DFT results

compound & space group & system & theory & remark & result & experimental value \\
\hline
La$_{2}$Ni$_{3}$IrGe$_{4}$ & P4mm, #99 & - & DFT (r2SCAN) & - & DOS at the Fermi level (SOC included) 0.60 per eV per atom & - \\
In0.5Al0.5P/AlAs0.5625P0.4375 on GaAs(001) & - & - & HSE06 + spin-orbit coupling & - & E$_{c}$(AlAs$_{0.5625}$P$_{0.4375}$) - E$_{c}$(In$_{0.5}$Al$_{0.5}$P) -0.215 eV; E$_{v}$(In$_{0.5}$Al$_{0.5}$P) - E$_{v}$(AlAs$_{0.5625}$P$_{0.4375}$) -0.071 eV; calculated band gap of In$_{0.5}$Al$_{0.5}$P 2.199 eV; calculated band gap of AlAs$_{0.5625}$P$_{0.4375}$ 1.914 eV & - \\
KNaSO$_{4}$ & P$\bar{3}$m1, #164 & - & r2SCAN shifted to the HSE06 gap & - & RI at 589 nm (polarization ⊥ c) 1.54; real part of the refractive index for E ∥ c at 589 nm 1.56 & KNaSO4 (P3m1): refractive index 1.494 (powder, at 589 nm, along c, grain immersion); KNaSO4 (phase not stated): refractive index 1.49 (at 589 nm, in the basal plane) \\
Ba$_{3}$P$_{6}$O$_{6}$N$_{8}$ & P$\bar{3}$, #147 & V$_{\mathrm{Ba}}$ center, at (0, 0, 0), Wyckoff 1a & r2SCAN with HSE06 band edges & further charges may be stable & 300 K emission peak width (FWHM) for capture of a CBM electron by the -1 charge state 0.73 eV & - \\
GdIr$_{2}$B$_{2}$ & Fddd, #70 & - & DFT (r2SCAN) & - & logarithmic volume derivative of the magnetic moment -0.04; K 207 GPa & - \\
VAgAu$_{2}$ & P4/mmm, #123 & - & r2SCAN + spin-orbit coupling & - & silver orbital moment m$_{orb}$ for S ∥ c 0.002 Bohr magnetons; Ag orbital moment for magnetization along the a axis 0.004 Bohr magnetons & - \\
LiThCu$_{4}$ & Cmmm, #65 & (201)-oriented surface & DFT (r2SCAN) & - & surface energy per unit area 1.25 J m-2 & - \\
V$_{3}$Se$_{4}$ & C2/m, #12 & (010)-oriented surface, 6.7 Å slab & DFT (r2SCAN) & not the ground state; doubtful: this method may have relaxed the cell to another structure than the given one & net magnetization 1.00 μB per atom & - \\
Ca$_{2}$TiWO$_{6}$ & P2$_{1}$/c, #14 & - & r2SCAN+U & - & maximum magnetic moment on an individual atom 0.85 Bohr magnetons; spontaneous magnetization 0.00 T; FM stabilisation energy against the most favourable competing order -14 meV per magnetic atom & - \\
RhGeTe$_{3}$ & R$\bar{3}$, #148 & Se$_{\mathrm{Te}}$ center, at the allowed chemical potentials that minimize its formation energy & r2SCAN+rVV10 with HSE06 band edges & - & formation energy ΔE$_{f}$ with the Fermi level at the center of the bandgap 0.27 eV & - \\
Ba$_{2}$PtGe & R3m, #160 & - & r2SCAN+rVV10 & - & second-order elastic constant C$_{11}$ 54.6 GPa; second-order elastic constant C$_{12}$ 26.0 GPa; second-order elastic constant C$_{13}$ 4.3 GPa; second-order elastic constant C$_{33}$ 22.3 GPa; second-order elastic constant C$_{44}$ 1.6 GPa; second-order elastic constant C$_{14}$ 0.9 GPa & - \\
half-Heusler YbPdBi & - & - & HSE03 & - & calculated E$_{gap}$ 0.00 eV & - \\
PtAg$_{5}$ & P$\bar{6}$2m, #189 & - & DFT (PBEsol) & - & intrinsic resistivity at 300 K 2.7 micro-ohm cm & - \\
cubic AgCl(100) with an orthorhombic Sr$_{3}$Sn$_{2}$O$_{7}$(100) overlayer & - & - & r2SCAN+rVV10 with HSE06 band edges & - & E$_{v}$(Sr$_{3}$Sn$_{2}$O$_{7}$) - E$_{v}$(AgCl) -1.09 eV; E$_{c}$(Sr$_{3}$Sn$_{2}$O$_{7}$) - E$_{c}$(AgCl) 0.69 eV & - \\
O-Nb glass (28.6 at.% Nb, balance O) & - & Cu$_{\mathrm{i}}$ center & hybrid DFT (HSE06) & this method failed its lab check; a learned potential made the glass; the carrier often lies away from the defect & std. dev. of the +1/0 charge transition level (above VBM, over sites) 0.14 eV; std. dev. of the +1/-1 charge transition level (above VBM, over sites) 0.19 eV & - \\
trigonal La$_{2}$O$_{2}$S(0001) with a trigonal ZrS$_{2}$(0001) overlayer, fit 2 & - & - & r2SCAN+rVV10 with HSE06 band edges & - & E$_{v}$(ZrS$_{2}$) - E$_{v}$(La$_{2}$O$_{2}$S) -0.656 eV; E$_{c}$(ZrS$_{2}$) - E$_{c}$(La$_{2}$O$_{2}$S) -3.07 eV & - \\